Calculated properties

| formula | space group | case | experiment | theory | computed bandgap [eV] |
|---|---|---|---|---|---|
| Ag2AuGaF6 | C2/m, no. 12 | - | - | WC | 1.40 |
| CaAuAs | Amm2, no. 38 | - | - | r2SCAN+SOC | 0.00 |
| YHBr2 | P63/mmc | +1.2% biaxial strain in the (0001) plane | - | MN15-L | 4.36 |
| C8H8Br4 | P21/c, no. 14 | - | - | r2SCAN+D3(BJ) | 3.50 |
| Bi2Te2Se | P21/m | (010) surface, 4.3 Å film | Bi2Te2Se (R-3m): band gap 0.3 eV (n-type) | r2SCAN meta-GGA | 0.89 |
| BaLaSi4N7 | P63mc, no. 186 | - | - | HSE06 hybrid DFT | 3.71 |
| Sc2CuAu | Fm-3m, no. 225 | - | - | r2SCAN meta-GGA | 0.00 |
| NaAgMn2Br6 | R3, no. 146 | - | - | HSE06 hybrid DFT | 3.98 |
| C15H17AgN2O2S | P-1, no. 2 | - | - | HSE06 hybrid DFT | 4.00 |
| GaAl2As2Bi | I-4m2, no. 119 | - | - | HLE17 | 0.38 |
| Ca3GeN3 | R-3, no. 148 | - | - | HLE17 | 1.54 |
| TaW3Mo4 | Pmmm, no. 47 | -1.5% (100) biaxial strain | - | HISS | 0.00 |
| YZn3As3 | Pnma, no. 62 | - | - | r2SCAN meta-GGA | 0.34 |
| C11H10N4 | P-1, no. 2 | - | - | HSE06 hybrid DFT | 3.75 |
| C2H4Ba2F2O6S2 | P21/c, no. 14 | - | - | HSE06 hybrid DFT | 7.83 |
| Zr2Mo3Ir | R-3m, no. 166 | strained +4.5% in shear between [11-20] and [1-100] | - | HSE06 hybrid DFT | 0.00 |
| Cs2Al2As2S | C2/m, no. 12 | - | - | HSE06 hybrid DFT | 2.28 |
| MnS2 | P63mc, no. 186 | -3.6% (0001) biaxial strain | unstrained MnS2 (Pa-3): band gap 2.0 eV (approximate value quoted from Zhou et al.) | rev-vdW-DF2 | 0.00 |
| Tl2BaTe2 | R-3m | - | - | G0W0 with spin-orbit coupling | 1.99 |
| MgCd2S2Se | I4mm | - | - | HSE06 hybrid DFT | 1.02 |
| Hf3Pd2Pb3 | P-62m | - | - | HSE06 hybrid DFT | 0.00 |
| Y3BiS6 | P21/m | - | - | HSE06 hybrid DFT | 2.04 |
| PtSBr2 | P-1, no. 2 | - | - | HSE06 hybrid DFT | 2.33 |
| Ag9Ge2O8I | C2/m, no. 12 | - | - | HSE06 hybrid DFT | 0.56 |